At the HSE level, triclinic BaCu₂(PO₄)₂ in P1̄ shows a calculated smallest valence-to-conduction band separation at the same k-point of 3.97 eV. At the r²SCAN level, cubic Ac₂SeO₆ in Fm3̄m shows a calculated smallest valence-to-conduction band separation at the same k-point of 3.47 eV and a calculated band-gap energy (incl. SOC) of 3.47 eV. According to r2SCAN+U, Ag2GaCrF8 in Cmmm has a calculated smallest valence-to-conduction band separation at the same k-point of 2.50 eV. According to r2SCAN+U, orthorhombic NiTiSiO₅ in Pnnm has a calculated smallest valence-to-conduction band separation at the same k-point of 3.19 eV. According to HSE, monoclinic C₁₂H₁₀Mn₂N₄O₁₀ in P2₁/c has a calculated smallest valence-to-conduction band separation at the same k-point of 3.16 eV. At the HSE level, Rb2SrSnTe4 in I-42m shows a calculated smallest valence-to-conduction band separation at the same k-point of 1.94 eV. At the HSE level, hexagonal GdTa₇O₁₉ in P6̄c2 shows a calculated smallest valence-to-conduction band separation at the same k-point of 4.80 eV. According to HSE, Ba2Sb2O7 in Imma has a calculated smallest valence-to-conduction band separation at the same k-point of 3.21 eV, a calculated band-gap energy (incl. SOC) of 2.86 eV and a calculated spin-orbit-corrected direct band-gap energy of 3.21 eV. At the HSE level, monoclinic Li₂PbCeSe₄ in P2/m shows a calculated smallest valence-to-conduction band separation at the same k-point of 1.01 eV, a calculated band-gap energy (incl. SOC) of 0.78 eV and a calculated spin-orbit-corrected direct band-gap energy of 0.87 eV. According to HSE, Lu2GeO5 in P21/c has a calculated smallest valence-to-conduction band separation at the same k-point of 5.47 eV, a calculated band-gap energy (incl. SOC) of 5.46 eV and a calculated spin-orbit-corrected direct band-gap energy of 5.46 eV. According to r2SCAN+rVV10, monoclinic C₁₂H₂₂N₂O₃S in Pc has a calculated smallest valence-to-conduction band separation at the same k-point of 3.80 eV. At the HSE level, trigonal PbNpIrO₆ in P3̄1c shows a calculated smallest valence-to-conduction band separation at the same k-point of 1.49 eV. According to HSE, trigonal Sr₅Nb₄O₁₅ in P3̄m1 has a calculated smallest valence-to-conduction band separation at the same k-point of 4.12 eV and a calculated band-gap energy (incl. SOC) of 4.05 eV. Measurements on Sr5Nb4O15 (P-3c1) find a band gap of 4.04 eV (powder, diffuse reflectance onset) and an optical gap of 4.04 eV (at an unstated temperature, from the onset of diffuse reflectance, on a powder). At the HSE level, cubic Ra₂LuRuO₆ in Fm3̄m shows a calculated smallest valence-to-conduction band separation at the same k-point of 2.26 eV. According to HSE, monoclinic Sr₂AlSiP in P2₁/m has a calculated smallest valence-to-conduction band separation at the same k-point of 1.19 eV and a calculated band-gap energy (incl. SOC) of 0.72 eV. According to HSE, monoclinic Cs₆AlAs₃ in P2₁/m has a calculated smallest valence-to-conduction band separation at the same k-point of 1.49 eV and a calculated band-gap energy (incl. SOC) of 1.38 eV. At the HSE level, monoclinic Y₂CoCrO₆ in P2₁/c shows a calculated smallest valence-to-conduction band separation at the same k-point of 3.32 eV. According to HSE, trigonal Zr₃TeCl₇ in P3m1 has a calculated smallest valence-to-conduction band separation at the same k-point of 1.29 eV and a calculated band-gap energy (incl. SOC) of 1.16 eV. According to HSE, NaMgUBr6 in P-31c has a calculated smallest valence-to-conduction band separation at the same k-point of 3.03 eV. At the HSE level, CaHf(BO3)2 in R-3 shows a calculated smallest valence-to-conduction band separation at the same k-point of 6.99 eV, a calculated band-gap energy (incl. SOC) of 6.97 eV and a calculated spin-orbit-corrected direct band-gap energy of 6.97 eV. According to HSE, tetragonal LiBeAsO₄ in I4̄ has a calculated smallest valence-to-conduction band separation at the same k-point of 6.89 eV and a calculated band-gap energy (incl. SOC) of 6.62 eV. At the HSE level, orthorhombic Rb₂As₃ in Fmmm shows a calculated smallest valence-to-conduction band separation at the same k-point of 0.94 eV. According to HSE, triclinic BiCrGeO₅ in P1̄ has a calculated smallest valence-to-conduction band separation at the same k-point of 3.41 eV and a calculated band-gap energy (incl. SOC) of 3.01 eV. At the HSE level, cubic Ra₂ScUO₆ in Fm3̄m shows a calculated smallest valence-to-conduction band separation at the same k-point of 4.05 eV. At the HSE level, hexagonal CsMgH₃ in P6₃/mmc shows a calculated smallest valence-to-conduction band separation at the same k-point of 4.02 eV. At the HSE level, Cu4CoGe2S7 in C2 shows a calculated smallest valence-to-conduction band separation at the same k-point of 1.76 eV. At the HSE level, monoclinic C₆H₃Cl₂OTl in P2₁/c shows a calculated smallest valence-to-conduction band separation at the same k-point of 3.93 eV, a calculated band-gap energy (incl. SOC) of 3.58 eV and a calculated spin-orbit-corrected direct band-gap energy of 3.73 eV. At the QSGW with the vertex level, cubic Rb₂SnBr₆ (r2SCAN+rVV10 optimized structure) shows a calculated smallest valence-to-conduction band separation at the same k-point of 3.78 eV. At the HSE level, tetragonal ZnBeO₂ in I4̄2d shows a calculated smallest valence-to-conduction band separation at the same k-point of 4.62 eV. At the HSE level, monoclinic BaSI in C2/m shows a calculated smallest valence-to-conduction band separation at the same k-point of 2.66 eV. At the HSE level, monoclinic CaY₂S₄ in P2/m shows a calculated smallest valence-to-conduction band separation at the same k-point of 2.38 eV. According to HSE, tetragonal NbO(AsO₄) in P4/nmm has a calculated smallest valence-to-conduction band separation at the same k-point of 5.49 eV.